First-principles data

GW (G0W0@r2SCAN) run on Bi2Ga4O9 (Pbam, #55) finished: calculated band gap = 4.82 eV [lab value: band gap 2.75 eV (powder)]